Simulation summary

vdW-DF2 run on IrGe (F-43m) finished: density of states within about 0.2 eV of the Fermi energy = 0.523 states/eV per atom, average Fermi velocity = 6.800 10⁵ m/s, Voigt–Reuss–Hill shear modulus = 16.44 GPa, VRH-averaged elastic modulus E = 46.68 GPa, energy relative to the Pnma phase = 149.7 meV/atom, VRH Poisson's ratio = 0.419
r2SCAN+rVV10 with HSE06 band edges run on monolayer WS2 on Td-MoTe2 (remark: this method failed a lab check: a barrier's change between two contacts, against spectra) finished: n-type SBH = 0.961 eV, p-type SBH = 1.11 eV
HSE06 run on LaMoN3 (C2/c) finished: calculated minimum vertical gap between the valence and conduction bands = 3.12 eV, calculated band-gap energy (incl. SOC) = 3.09 eV
HSE06 run on diopside (CaMgSi2O6) (C2/c), (110) surface plane, O-terminated, with Mg beneath, from the bulk band edges finished: E_vac − E_CBM = 1.5 eV
r²SCAN run on Hf2Ni3CuIn2 (P3m1) finished: second-order elastic constant C11 = 246 GPa, second-order elastic constant C12 = 117 GPa, second-order elastic constant C13 = 95.4 GPa, second-order elastic constant C33 = 240 GPa, second-order elastic constant C44 = 56.6 GPa, second-order elastic constant C14 = 3.1 GPa
r²SCAN run on Ba2Mg5In3 (P-4m2) finished: ωp = 4.06 eV, rms band velocity at the Fermi level = 5.96 ×10⁵ m/s, ρ0λ product = 18.9 ×10⁻¹⁶ Ω m², ħω_p,min = 2.97 eV, largest intraband plasma frequency = 4.50 eV, figure of merit ρλ along the optimal transport axis = 15.4 ×10⁻¹⁶ Ω m²
r²SCAN run on Hg4InBr (P-1) finished: V/N = 30 Å³ per atom
r²SCAN run on Nb6GaC4 (Cmcm) (remark: metallic, and in good metals electrons carry most of the heat) finished: electronic part of the thermal conductivity at room temperature derived from the electrical resistivity via the W–F law = 13 W/mK, B/G ratio = 1.74, P-wave velocity VP = 7.34 km/s, transverse wave speed cT = 4.19 km/s, Debye sound velocity vD = 4.65 km/s, ΘD = 589 K, minimum phonon thermal conductivity = 1.6 W/mK
r²SCAN run on TiB2 (103) surface (I41/amd) finished: surface formation energy = 4.0 J m-2
r²SCAN run on KCrVOS2 (Imma) finished: elastic shear modulus = 35 GPa, Young's modulus E = 89 GPa
r²SCAN run on SrRhPd2B (P4/mmm) finished: VLT (10 nm film) = 21 %, hyperbolic bandwidth = 0.00 eV, mean interband ε″ (800–2500 nm) = 22
r2SCAN + spin-orbit coupling run on BaZnBi2 (I4/mmm) (remark: The undoped crystal's own electrons and holes change the coefficient by 10 μV/K or more up to 10²⁰ per cm³ at 300 K, up to 10²¹ at 600 K and up to 10²¹ at 900 K, and the second set's often at heavier doping and lower temperature too. Those values, of which some even have their sign reversed, hang on the overlap, and on giving electrons and holes the same relaxation time. r2SCAN can close a real gap. HSE06 gives these bands no gap) finished: Seebeck coefficient at zero doping and 300 K with 1/τ(E) ∝ DOS(E) = 56 uV/K, Seebeck coefficient at zero doping and 600 K with 1/τ(E) ∝ DOS(E) = 5 uV/K, Seebeck coefficient at zero doping and 900 K with 1/τ(E) ∝ DOS(E) = -30 uV/K
LDA run on TaNbN (P-3m1), neutral H interstitial, 24-atom cell finished: density of states within about 0.4 eV of the Fermi energy = 0.429 states/eV per atom
PET-OMat-S (machine-learned potential) run on GeSn10C (P3m1) finished: lowest optical phonon frequency at Γ (imaginary shown as negative) = 21.67 cm^-1
r²SCAN run on naquite (FeSi) finished: elastic shear modulus = 134 GPa, Young's modulus E = 328 GPa [measured: shear modulus 116.5 GPa (ultrasonic interferometry with synchrotron X-rays), Young's modulus 310 GPa]
r²SCAN run on VNi2Ir8 (C2/m), 193Ir Mössbauer spectroscopy finished: average Mössbauer isomer shift (IS) referenced to iridium metal = 0.52 mm/s
r²SCAN run on Cu8Ga (I4/mmm) finished: crystallographic density Dx = 9.08 g/cm³, formation energy ΔEcp relative to the most competing phases = 5 meV/atom, E_coh per atom = 3.82 eV per atom, density of states at the Fermi level = 0.30 per eV per atom
r2SCAN+rVV10 with HSE06 band edges run on rutile RuO2(100)/monoclinic Ga2Se3(010) contact (remark: this method failed a lab check: a barrier's change between two metals on one substrate) finished: n-type SBH = 1.50 eV, p-type SBH = 0.560 eV
r2SCAN+rVV10 with HSE06 band edges run on face-centered cubic Ag(100)/cubic NaCl(100) contact (remark: this method failed a lab check: a barrier's change between two metals on one substrate) finished: n-type SBH = 2.41 eV, p-type SBH = 4.27 eV [measured: Ag on NaCl: Schottky barrier for electrons 4.3 eV (single crystal, evaporated Ag on cleaved face, from threshold wavelength only, internal photoemission)]
r2SCAN+rVV10 run on BaCaIrGa (R3m) finished: ε′(633 nm) = -3.4, ε2 at 633 nm = 12
r2SCAN + spin-orbit coupling run on BaHCl (P4/nmm), valence-band holes finished: peak relaxation-time-normalized power factor at room temperature = 15 ×10¹⁰ W/(m K² s), peak relaxation-time-normalized power factor at 600 K = 27 ×10¹⁰ W/(m K² s), peak relaxation-time-normalized power factor at 900 K = 30 ×10¹⁰ W/(m K² s)
r²SCAN run on Ti2InC MAX phase finished: EFG tensor eigenvalue Vzz for Ti = 2.80 ×10²¹ V/m², electric field gradient asymmetry η at the titanium nucleus = 0.00, absolute value of the nuclear quadrupole coupling constant of titanium = 16.7 MHz, highest Ti NQR frequency = 3.58 MHz, EFG tensor eigenvalue Vzz for In = -24.0 ×10²¹ V/m², electric field gradient asymmetry η at the indium nucleus = 0.00
HSE06 run on TlP2 (P21/c) finished: calculated minimum vertical gap between the valence and conduction bands = 0.50 eV, calculated band-gap energy (incl. SOC) = 0.48 eV, calculated direct gap Eg,dir with spin-orbit coupling included = 0.48 eV
HSE06 with independent particles, at long wavelengths run on Li3LaI6 (C2/m), wavelength: 193 finished: zero-frequency refractive index n(0) from HSE06 bands in the IPA = 2.02, long-wavelength birefringence in the independent-particle approximation with HSE06 bands = 0.024